crystal	space group	functional	result	expt.
intermetallic MgHf5Rh6	Immm, orthorhombic	r2SCAN meta-GGA	energy above hull 41 meV/atom; cohesive energy 6.41 eV/atom; states at Fermi level 0.59 per eV per atom; unenhanced Sommerfeld coefficient 16.7 mJ/(mol K²); density 12.55 g/cm³; formation energy with spin-orbit coupling -0.899 eV/atom	-
Ag5S2F2	C2/m, monoclinic	r2SCAN meta-GGA	energy above hull 13 meV/atom; cohesive energy 3.04 eV/atom; states at Fermi level 0.19 per eV per atom; unenhanced Sommerfeld coefficient 4.05 mJ/(mol K²); density 6.55 g/cm³	-
thallium cobalt fluoride (Tl2CoF6)	C2/m, monoclinic	r²SCAN+U	energy above hull 160 meV/atom; states at Fermi level 0.25 per eV per atom; unenhanced Sommerfeld coefficient 5.40 mJ/(mol K²); density 7.70 g/cm³; formation energy with spin-orbit coupling -1.944 eV/atom	-
Cr12BP3	P1	r2SCAN meta-GGA	energy above hull 94 meV/atom; cohesive energy 3.82 eV/atom; states at Fermi level 0.39 per eV per atom; unenhanced Sommerfeld coefficient 14.6 mJ/(mol K²); density 6.12 g/cm³	-
TaNi2Te2Se	P2_1/m, monoclinic	r²SCAN+rVV10	energy above hull 6 meV/atom; cohesive energy 4.78 eV/atom; states at Fermi level 0.35 per eV per atom; unenhanced Sommerfeld coefficient 4.98 mJ/(mol K²); density 7.91 g/cm³; formation energy with spin-orbit coupling -0.463 eV/atom	-
FeNb4Te4	Pbam	r²SCAN+rVV10	energy above hull 0.0 meV/atom; cohesive energy 5.13 eV/atom; states at Fermi level 0.44 per eV per atom; unenhanced Sommerfeld coefficient 9.45 mJ/(mol K²); density 6.65 g/cm³; formation energy with spin-orbit coupling -0.459 eV/atom	-
intermetallic La2Ag2In	P4/mbm, tetragonal	r2SCAN meta-GGA	energy above hull 16 meV/atom; cohesive energy 3.63 eV/atom; states at Fermi level 0.74 per eV per atom; unenhanced Sommerfeld coefficient 8.75 mJ/(mol K²); density 7.41 g/cm³	-
intermetallic Mg3Hf2	R-3m, rhombohedral	r2SCAN meta-GGA	energy above hull 39 meV/atom; cohesive energy 3.54 eV/atom; states at Fermi level 0.40 per eV per atom; unenhanced Sommerfeld coefficient 4.75 mJ/(mol K²); density 6.30 g/cm³; formation energy with spin-orbit coupling 0.032 eV/atom	-
intermetallic Mg5PdZn4	P4/mmm, tetragonal	r2SCAN meta-GGA	energy above hull 56 meV/atom; cohesive energy 2.07 eV/atom; states at Fermi level 0.28 per eV per atom; unenhanced Sommerfeld coefficient 6.6 mJ/(mol K²); density 4.78 g/cm³	-
intermetallic ScCo2Zn	Cmcm, orthorhombic	r2SCAN meta-GGA	energy above hull 127 meV/atom; cohesive energy 3.87 eV/atom; states at Fermi level 0.52 per eV per atom; unenhanced Sommerfeld coefficient 4.96 mJ/(mol K²); density 6.88 g/cm³	-
intermetallic Nb3MoGa	Imma, orthorhombic	r2SCAN meta-GGA	energy above hull 105 meV/atom; cohesive energy 5.73 eV/atom; states at Fermi level 0.57 per eV per atom; unenhanced Sommerfeld coefficient 6.75 mJ/(mol K²); density 8.76 g/cm³	-
BaPd2InSi	P4/nmm	r2SCAN meta-GGA	energy above hull 38 meV/atom; cohesive energy 4.16 eV/atom; states at Fermi level 0.66 per eV per atom; unenhanced Sommerfeld coefficient 7.80 mJ/(mol K²); density 7.46 g/cm³	-
PdAu2Zn	I4/mmm	r2SCAN meta-GGA	energy above hull 52 meV/atom; cohesive energy 3.36 eV/atom; states at Fermi level 0.26 per eV per atom; unenhanced Sommerfeld coefficient 2.40 mJ/(mol K²); density 14.73 g/cm³; formation energy with spin-orbit coupling -0.266 eV/atom	-
Nb4V2Ge3C3	C2/c, monoclinic	r2SCAN meta-GGA	energy above hull 20 meV/atom; cohesive energy 6.36 eV/atom; states at Fermi level 0.44 per eV per atom; unenhanced Sommerfeld coefficient 12.5 mJ/(mol K²); density 7.47 g/cm³	-
Zr10In3Sb3	P-62m	r2SCAN meta-GGA	energy above hull 4 meV/atom; cohesive energy 5.09 eV/atom; states at Fermi level 0.48 per eV per atom; unenhanced Sommerfeld coefficient 18.1 mJ/(mol K²); density 7.42 g/cm³; formation energy with spin-orbit coupling -0.610 eV/atom	-
Mn4Co2GeSi	P-4m2, tetragonal	r2SCAN meta-GGA	energy above hull 106 meV/atom; cohesive energy 4.08 eV/atom; states at Fermi level 0.24 per eV per atom; unenhanced Sommerfeld coefficient 4.48 mJ/(mol K²); density 7.57 g/cm³	-
HfMnRuPt	F-43m	r2SCAN meta-GGA	energy above hull 83 meV/atom; cohesive energy 6.12 eV/atom; states at Fermi level 0.23 per eV per atom; unenhanced Sommerfeld coefficient 2.12 mJ/(mol K²); density 13.76 g/cm³; formation energy with spin-orbit coupling -0.729 eV/atom	-
lanthanum diantimonide (LaSb2)	P2_1/c, monoclinic	r²SCAN+rVV10	energy above hull 0.0 meV/atom; cohesive energy 4.32 eV/atom; states at Fermi level 0.03 per eV per atom; unenhanced Sommerfeld coefficient 0.21 mJ/(mol K²); density 6.87 g/cm³; formation energy with spin-orbit coupling -1.047 eV/atom	LaSb2 (Cmce): formation enthalpy -276 kJ/mol (300 K, direct-reaction isoperibol calorimetry)
Sr2Sn2As2P	C2/m, monoclinic	r²SCAN+rVV10	energy above hull 63 meV/atom; cohesive energy 3.72 eV/atom; states at Fermi level 0.20 per eV per atom; unenhanced Sommerfeld coefficient 3.22 mJ/(mol K²); density 4.87 g/cm³; formation energy with spin-orbit coupling -0.793 eV/atom	-
LaSc2Zn9	R-3m	r2SCAN meta-GGA	energy above hull 10 meV/atom; cohesive energy 2.47 eV/atom; states at Fermi level 0.62 per eV per atom; unenhanced Sommerfeld coefficient 17.5 mJ/(mol K²); density 6.58 g/cm³	-
lanthanum palladium silicide (La3Pd7Si4)	C2/m, monoclinic	r2SCAN meta-GGA	energy above hull 66 meV/atom; cohesive energy 5.10 eV/atom; states at Fermi level 0.44 per eV per atom; unenhanced Sommerfeld coefficient 14.4 mJ/(mol K²); density 8.14 g/cm³	-
intermetallic BaAuBi2	Cmcm, orthorhombic	r²SCAN+rVV10	energy above hull 58 meV/atom; cohesive energy 3.41 eV/atom; states at Fermi level 0.38 per eV per atom; unenhanced Sommerfeld coefficient 3.60 mJ/(mol K²); density 9.67 g/cm³; formation energy with spin-orbit coupling -0.615 eV/atom	-
La4Sb3O4	Amm2	r2SCAN meta-GGA	energy above hull 8 meV/atom; cohesive energy 5.85 eV/atom; states at Fermi level 0.13 per eV per atom; unenhanced Sommerfeld coefficient 3.3 mJ/(mol K²); density 6.30 g/cm³; formation energy with spin-orbit coupling -2.697 eV/atom	-
aluminum tantalum sulfide (AlTa3S6)	P6_3/mcm, hexagonal	r2SCAN meta-GGA	energy above hull 0.0 meV/atom; cohesive energy 5.77 eV/atom; states at Fermi level 0.03 per eV per atom; unenhanced Sommerfeld coefficient 0.7 mJ/(mol K²); density 7.28 g/cm³; formation energy with spin-orbit coupling -1.246 eV/atom	-